Simulation summary

Ta6CoRh5 (Immm); r2SCAN + spin-orbit coupling; m_orb(Co) for M ∥ b: 0.064 μB; μ_orb of Co (spins ∥ a): 0.074 μB
Cd4Be3Si3O12Te (P-43n), at 600 K; r²SCAN; cubic anharmonic force as a percentage of the harmonic force at classical thermal displacements: 21; percentage contribution of four-phonon processes to the scattering of heat-carrying phonons: 16; percentage contribution of tunneling to thermal conductivity: 25
Ti2AuN (R-3m); r²SCAN; formation energy: -1.22 eV per atom
Pd4CuZn8 (Pmm2); r²SCAN; 4d orbital population per Pd atom (occupied states): 9.6; E_F-referenced center of mass of the occupied Pd 4d partial DOS: -3.37 eV; 3d orbital population per Cu atom (occupied states): 9.8; E_F-referenced center of mass of the occupied Cu 3d partial DOS: -3.13 eV; 3d orbital population per Zn atom (occupied states): 10; E_F-referenced center of mass of the occupied Zn 3d partial DOS: -7.62 eV
CaHf7O15 (P1); PBEsol ΔSCF, scaled to measurement; estimated lowest 4f→5d absorption energy of Ce³⁺: 3.02 eV
Mg2LaAg2 (I4/mmm); r²SCAN; electronic density of states near the Fermi level (within about 0.2 eV): 0.658 states/eV per atom; free-carrier plasma energy averaged over all directions: 5.298 eV; basal-plane Drude plasma energy ħω_p: 5.390 eV; unscreened plasma frequency along c: 5.111 eV; direction-averaged ρλ: 10.98 10⁻¹⁶ Ω m²; product of resistivity and electron mean free path in the ab plane: 10.78 10⁻¹⁶ Ω m²
HfZr2C (R-3m), (10-14) surface; r²SCAN; work function φ: 4.01 eV
SiC, Hf migration by the interstitial mechanism, 3C, charge +4; RPA+ on HSE06's orbitals (remark: r2SCAN's value in the smaller cell, where this and the later corrections are taken, differs from the larger cell's by 0.23 eV; HSE06's own value at that k-point differs by 0.38 eV from that with the cell's usual sampling, so the defect's levels disperse or its state differs; this method missed its lab check); 3D migration barrier: 2.36 eV
Pm-3m FeCo(110) on a Pm-3m SrTiO3(110) substrate; r2SCAN+rVV10 (remark: this method failed a lab check: work of separation); interface separation energy: 1.57 J/m²
F-43m AlP(110) on a P2/c Lu2WO6(100) substrate, fit 2; r2SCAN+rVV10; interface separation energy: 1.49 J/m²; smallest cross-interface atomic separation: 1.75 Å; dipole potential step across the interface: 1.29 eV
alpha-quartz SiO2 (P3221), interstitial O next to interstitial O; HSE06 (remark: shallow levels aren't counted); most positive stable charge state: 1 e
B1 aluminum nitride, conduction electrons; HSE06 + spin-orbit coupling; largest ratio of power factor to scattering time at 600 K with a thermopower of at least 100 μV/K in magnitude: 25 ×10¹⁰ W/(m K² s)
ScxY1−xAl3 (x = 0.75) (Pm-3m), statistically disordered mixed crystal; r²SCAN; mean first-shell distance R for Sc–Al pairs: 2.91 Å; mean first-shell distance R for Y–Al pairs: 2.96 Å
Li2CdSiS4 (I-4); MS-PBEl; calculated VBM–CBM gap: 3.87 eV [experiment: Li2CdSiS4 (orthorhombic, Pmn21): band gap 3.76 eV]
YRhPdGe2 (P4/nmm); r²SCAN; real permittivity ε′ at 633 nm: -4.9; ε_2 at 633 nm: 15
P21/c Pd7Se2(001) on a Fd-3m Ge(110) substrate; r2SCAN+rVV10 (remark: this method failed a lab check: work of separation); interface separation energy: 2.45 J/m²
Tl4CaTe3 (I4/mcm), (0 0 1) facet; r2SCAN+rVV10; surface ionization potential (IP): 4.62 eV
CuPt-ordered GaAlAs2; r²SCAN; energy of the decomposition reaction yielding solid As: 0.90 eV per As atom; weight loss as arsenic in the first decomposition step: 30.4 %
CoFeS3 (Cmc21); HSE06; calculated VBM–CBM gap: 0.05 eV
K2H7P3O9 (P-1); r²SCAN; r2SCAN E_g w/o SOC: 7.28 eV
ytterbium oxysulfide (P-3m1); r²SCAN; compression modulus: 127 GPa
Mn2ZrWO8 (Cmmm); r2SCAN+U; E_above_hull: 58 meV per atom; ρ: 6.15 g/cm³
La2Ni2In (P4/mbm), (100) in-plane biaxial strain of +1.2%; LDA; cell volume per atom: 21.2 Å^3/atom
YFe4Ge2 (P42/mnm); r²SCAN; abs(C_Q) for Ge: 5.57 MHz; highest zero-field quadrupole resonance frequency of the Ge nuclei: 0.915 MHz